Compound	Space group	Case	Method	Remark	Result	experimental value
ZrTi2Ni2Pd2As4	Pm	-	HSE06 with spin–orbit coupling	-	Seebeck coefficient S of the undoped material at 300 K -3 μV K⁻¹; Seebeck coefficient S of the undoped material at 600 K -1 μV K⁻¹; Seebeck coefficient S of the undoped material at 900 K 1 μV K⁻¹	-
Ni2RhS4	P-1	-	r2SCAN	-	largest local spin moment inside an integration sphere 0.33 Bohr magnetons	-
UNi2B2C	I4/mmm	+0.75% uniaxial strain along [110]	PBEsol	-	lattice parameter a 3.457 angstrom; c lattice constant 10.43 angstrom; mass per unit volume 10.36 g/cm^3; average distance from each atom to its closest neighbor 1.843 angstrom; d_min(Ni–first shell) 2.049 angstrom; maximum distance from Ni to its first-shell neighbors 2.049 angstrom	-
BaTa(PO4)2	C2/m	-	r2SCAN	-	largest local spin moment inside an integration sphere 0.38 Bohr magnetons	-
YMnCoGe2	I-4m2	-	r2SCAN	metallic, and in good metals electrons carry most of the heat	Pugh's ratio B/G 1.42; longitudinal sound velocity v_L 5.31 km/s; shear wave velocity 3.20 km/s; mean sound speed 3.54 km/s; characteristic Debye temperature Θ 412 K; minimum lattice contribution to the thermal conductivity 0.99 W/m-K	-
KSn2(PO4)3	R-3c	-	r2SCAN	-	energy separation ΔE to the next valence band 0.05 eV	-
BaHf(BO3)2	R-3c	F_O defect	r²SCAN with HSE06 band edges	further charges may be stable	zero-phonon line (ZPL) for hole capture at q = -1 4.37 eV; d_FC (hole capture, initial charge state -1) 1.87 eV; mean phonon energy ħω for hole capture at q = -1 79 meV; classical barrier for nonradiative hole capture in charge state -1 0.83 eV; emission peak energy for radiative hole capture in charge state -1 2.50 eV; free-to-bound emission linewidth at 300 K (hole capture in charge state -1) 0.95 eV	-
GePbC	I41md	-	LDA	-	volume per atom 19.8 Å³ per atom	-
CeMnRuGe2	I-4m2	-	r2SCAN	-	maximum atomic magnetic moment μ_max 3.32 Bohr magnetons; magnetic polarization J 0.47 T; Fermi-level spin polarization magnitude 61 %; energy gain of the FM state over the most stable alternative spin configuration 7 meV per magnetic atom	-
V3Mn4Ge	Pmmm	-	r2SCAN	-	volume-normalized absorption cross section of a small nanosphere in water (400–700 nm) 10 μm²/μm³; volume-normalized absorption cross section of a small nanosphere in water (700–1350 nm) 4.6 μm²/μm³	-
ZnAl2GeN4	Pmn21	carriers: both	PBEsol, with HSE06's band energies	-	μ_h (best axis, full matrix elements) 70 cm²/(V s); hole weighted mobility μ_w (mobility × DOS mass^(3/2)) 130 cm²/(V s); hole momentum relaxation time 31 fs; p-type Seebeck coefficient magnitude predicted by that model for 10¹⁸ carriers/cm³ 570 μV K⁻¹; percentage of hole resistivity due to acoustic phonon scattering (rounded to the nearest 5%) 20 %; hole density-of-states effective mass (HSE06 bands) 2.56 m₀	-
Sb2Se2Te	R-3m	-	MACE-MPA-0+D3(BJ) (machine-learned potential)	-	volume per atom 27.9 Å³ per atom	Sb2Se2Te (R3m): volume 28.79 Å³/atom (diffraction)